Measured properties

When CsTaN2 (Fd-3m, 32 atoms per cell) is measured, the unit cell volume is 668.3 Å³, or 20.89 Å³ per atom.
When MnC4N6 (Pnnm, Z = 2, diffraction) is measured, the unit cell volume is 339 Å³, or 15.41 Å³ per atom.
When BaFeSi4O10 (gillespite, P4/ncc, Z = 4) is measured, the unit cell volume is 908.3 Å³, or 14.19 Å³ per atom.
When Ce2Pd2Cd (P4/mbm, 10 atoms per cell, X-ray diffraction) is measured, the unit cell volume is 238 Å³, or 23.80 Å³ per atom.
Researchers measured LiUBO5 (P21/c, Z = 4, diffraction) and found that its unit cell volume is 402.5 Å³, or 12.58 Å³ per atom.
Researchers measured LuFe2O4 (rhombohedral layered, R-3m, hexagonal axes, Z = 3, 300 K, hexagonal setting, diffraction) and found that its unit cell volume is 259.3 Å³, or 12.35 Å³ per atom.
When Cr2O3 (corundum (Al2O3 type), R-3c, hexagonal axes, 30 atoms per cell) is measured, the unit cell volume is 289.9 Å³, or 9.66 Å³ per atom.
Researchers measured UNi2Ge2 (ThCr2Si2 type, I4/mmm, 10 atoms per cell) and found that its unit cell volume is 158.9 Å³, or 15.89 Å³ per atom.